First-principles data

Formula	Space group	Case	Functional	Remark	Result	expt.
orthorhombic CaIn2S4	Cccm, no. 66	Mg atom occupying an In lattice site	r²SCAN with HSE06 band edges	further charges may be stable	transition level ε(0/-) measured from the VBM 0.62 eV; transition level ε(0/-) measured down from the CBM 2.49 eV	-
wurtzite CdS	-	-0.75% uniaxial strain parallel to [1-100]	HSE06	-	V/N 25.4 Å3/atom	unstrained CdS (P63mc): volume = 25.12 Å³/atom (diffraction)
monoclinic Bi2ZnNiO6	P21/c, no. 14	-	r²SCAN+U	-	number of electrons in occupied 6s states per Bi atom 1.5; band center ε_6s − EF of occupied Bi states -9.04 eV; number of electrons in occupied 6p states per Bi atom 1.2; band center ε_6p − EF of occupied Bi states -4.68 eV; number of electrons in occupied 3d states per Zn atom 9.9; band center ε_3d − EF of occupied Zn states -5.27 eV	-
BaSr2Zn3O6	C2	-	HSE06	-	computed minimum direct band gap 3.837 eV	-
tetragonal Rb2ZnCl2F2	I4/mmm, no. 139	-	r2SCAN	-	computed smallest direct gap 5.07 eV	-
trigonal TaNb2V2N5	P3m1, no. 156	-	PBEsol	-	V/N 9.8 Å3/atom	-
orthorhombic SrNi2In	Pmma, no. 51	-	r2SCAN	-	C44 34.6 GPa; C55 13.0 GPa; C66 61.8 GPa	-
orthorhombic GdY2Mg3Ru2Pt	Amm2, no. 38	-	r2SCAN	-	number of electrons in occupied 5d states per Gd atom 2.3; band center ε_5d − EF of occupied Gd states -2.07 eV; number of electrons in occupied 4f states per Gd atom 7.1; band center ε_4f − EF of occupied Gd states -4.93 eV; number of electrons in occupied 4d states per Y atom 2.1; band center ε_4d − EF of occupied Y states -2.00 eV	-
orthorhombic CaRhGa2	Pnma, no. 62	-	r2SCAN	-	calcium electric field gradient (Vzz) 2.76 ×10²¹ V/m²; EFG asymmetry parameter η at the Ca site 0.87; modulus of the calcium nuclear quadrupole coupling e²Qq/h 2.72 MHz; highest Ca NQR frequency 0.535 MHz; rhodium electric field gradient (Vzz) 3.96 ×10²¹ V/m²; EFG asymmetry parameter η at the Rh site 0.86	-
rhombohedral SiO2	R-3, no. 148	-	r2SCAN	-	mean vibrational wavenumber of the Si sublattice 614 1/cm; mean vibrational wavenumber of the O sublattice 542 1/cm	-
tetragonal Ti4CoSb2	I4/mcm, no. 140	121Sb Mössbauer resonance	r2SCAN	-	Sb isomer shift relative to InSb 1.11 mm/s; Sb quadrupole coupling constant -2.70 mm/s; antimony electric field gradient (Vzz) 6.16 ×10²¹ V/m²; EFG asymmetry parameter η at the Sb site 0.35	-
monoclinic KBaYSi2O7	P21/c, no. 14	vacancy on the K sublattice	r²SCAN with HSE06 band edges	further charges may be stable	ZPL position for electron capture by a center of charge 0 5.10 eV; relaxation energy for electron capture in charge state 0 1.43 eV; mean energy of the phonons coupled to electron capture by a center of charge 0 67 meV; lower bound on the HR factor for electron capture at charge 0 21.3; classical nonradiative multiphonon (NMP) barrier for electron capture in charge state 0 2.34 eV; Eem (radiative e⁻ capture, initial charge 0) 3.66 eV	-
VP(10-10) deposited on ZnSe(110)	-	-	r²SCAN+rVV10	-	shortest interatomic distance across the interface 2.27 Å; interface dipole (ID) 0.180 eV	-
Pt5PdZn4	P4/mmm	(110) surface, 7.9 Å film	HSE06	-	electronic DOS in a window of about ±0.2 eV centered on the Fermi energy 0.257 states/eV per atom	-
triclinic C18H10O3S3	P-1, no. 2	-	r²SCAN+rVV10	-	E above hull 240 meV/atom; E_coh 5.37 eV/atom; density 1.67 g cm⁻³	-
orthorhombic ordered SrMn2Si1.5Ge0.5	Amm2, no. 38	-	r2SCAN	doubtful: it includes the strain energy of another functional's geometry	enthalpy of formation -0.34 eV/atom	-